First-principles data

Calculations on Ca3Ce2N6Zr (C2/m, #12) (evaluated at temperature T = 300 K) with r2SCAN yield an ω at 50% κph accumulation of 70 cm^-1 and an ω at 90% κph accumulation of 197 cm^-1.
Calculations on ClMoNa3O4 (P4/nmm, #129) with r2SCAN yield a mean phonon frequency ⟨ω⟩ for Na atoms of 180 cm^-1, a mean phonon frequency ⟨ω⟩ for Mo atoms of 289 cm^-1, a mean phonon frequency ⟨ω⟩ for O atoms of 418 cm^-1 and a mean phonon frequency ⟨ω⟩ for Cl atoms of 156 cm^-1.
Calculations on MoO6Sr2U (P21/c, #14) with r2SCAN+U yield an effective density of states in the valence band at room temperature of 1.3e+20 cm^-3, a splitting between the top valence band and the next same-spin band of 0.00 eV and a ΔE to VB top of opposite spin of 1.97 eV.
With r2SCAN with spin–orbit coupling, we obtain for electrons in Ag3S8TiY3 (R-3m, #166) (remark: The undoped crystal's own electrons and holes change the coefficient by 10 μV/K or more up to 10¹⁸ per cm³ at 600 K and up to 10¹⁹ at 900 K, and the second set's often at heavier doping and lower temperature too. Those values, of which some even have their sign reversed, hang on the gap, and on giving electrons and holes the same relaxation time. r2SCAN usually makes a gap too narrow. HSE06 gives these bands a gap of 1.70 eV) an absolute Seebeck coefficient S(T = 900 K) at doping level N = 1e+18 cm⁻³ of 394 μV/K, an absolute Seebeck coefficient S(T = 900 K) at doping level N = 1e+19 cm⁻³ of -130 μV/K, an absolute Seebeck coefficient S(T = 900 K) at doping level N = 1e+20 cm⁻³ of -401 μV/K and an absolute Seebeck coefficient S(T = 900 K) at doping level N = 1e+21 cm⁻³ of -210 μV/K.
With r2SCAN, we obtain for Ni5Zr (Cmmm, #65) a net spin moment of 0.18 μB per atom.
With r2SCAN, we obtain for B2MoRu5Zr2 (P4/mbm, #127) an unscreened plasma frequency of 2.54 eV, an rms electron group velocity at EF of 3.48 ×10⁵ m/s, a ρλ of 29.8 ×10⁻¹⁶ Ω m², a lowest plasma frequency ωp of 2.22 eV, an ωp,max of 3.08 eV and a ρλ product along the best axis of 20.2 ×10⁻¹⁶ Ω m².
Calculations on CaCo4Ga8 (I4/mmm, #139) with r2SCAN yield a ρ × λ (worst axis) of 25.7 ×10⁻¹⁶ Ω m².
Calculations on BiFMgSr (P4/nmm, #129) with HSE06 with spin–orbit coupling yield a Seebeck coefficient at zero doping and T = 600 K of -98 μV/K and a Seebeck coefficient at zero doping and T = 900 K of -73 μV/K.
Calculations on CuInTe4Zr (Pc, #7) with r2SCAN+rVV10 yield a net spin moment of 0.00 μB per atom.
With r2SCAN, we obtain for Ag2NPdV2 (P-3m1, #164) a net spin moment of 0.00 μB per atom.
With PBEsol, we obtain for GeIn4Sb2Te (I-42m, #121) a compression modulus of 42 GPa.
Calculations on Ge2Mn6P(10-10) (P-62m, #189) (film thickness 5.5 Å) with r2SCAN yield a net spin moment of 2.30 μB per atom.
Calculations on C17H18O2 (P21, #4) with r2SCAN+rVV10 yield an effective electron mass in the a direction of 3.8 m_0, a conduction-band effective mass normal to the (001) plane of 23 m_0 and a me* along b of 26 m_0.
With r2SCAN, we obtain for melt-quenched amorphous Co80Si9B11 (remark: a learned potential made the glass; some cells are partly ordered) a mass per unit volume of 8.20 g/cm³.
Calculations on Au5Ba12In (Immm, #71) with r2SCAN yield a net spin moment of 0.00 μB per atom.
With r2SCAN, we obtain for Ag3Mg4Pt2 (C2/m, #12) a real permittivity ε′ at 633 nm of -14 and a dielectric loss factor ε″ at 633 nm wavelength of 6.5.
With GW (G₀W₀@r2SCAN), we obtain for double perovskite Ba2CoO6W a theoretical electronic band gap of 2.36 eV. Measurements on Ba2CoO6W (Fm-3m) find a band gap of 2.46 eV (powder, diffuse reflectance).
Calculations on CaSi2Zn (Cmcm, #63) with r2SCAN yield an unscreened Drude plasma frequency ħω_p of 4.71 eV, a smallest principal value of unscreened ħω_p of 1.90 eV, a lowest volume plasmon energy Ep of 14.54 eV, a solar absorptivity of the opaque material of 42 %, a VLT (10 nm film) of 28 % and a spectral width of the indefinite-permittivity range of 0.64 eV.
Calculations on CoSeO3·H2O (P21/c, #14) with HSE06 yield a theoretical electronic band gap of 4.65 eV.
Calculations on a sheet of ordered GeSe0.5Te0.5 with rev-vdW-DF2 yield an EA of 3.86 eV.
With HSE06, we obtain for Al2Br4Cl2F4H14Mg2O14Zn5 (P-1, #2) a theoretical electronic band gap of 2.99 eV.
Calculations on Bi4O11V2 (P-1, #2) with r2SCAN yield a modulus of elasticity in shear of 38.9 GPa, a Young's modulus (Y) of 94.0 GPa, a negative ratio of transverse to axial strain of 0.21, a theoretical density of 7.41 g/cm³, a bulk modulus of elasticity of 51.2 GPa and an elastic anisotropy index Aᵁ of 0.54.
Calculations on C4H4O3N2 (P-1, #2) with r2SCAN+rVV10 yield an electron m* at 7° relative to [01−1] of 1.3 m_0, an electron m* at 12° relative to [111] of 3.1 m_0 and an electron effective mass at 12° from the normal to the bc plane of 11 m_0.
Calculations on Ba2InO6Re (Fm-3m, #225) with r2SCAN yield an intensity reflection coefficient at 450 nm of 16 %, an intensity reflection coefficient at 550 nm of 14 %, an intensity reflection coefficient at 633 nm of 12 % and an intensity reflection coefficient at 650 nm of 12 %.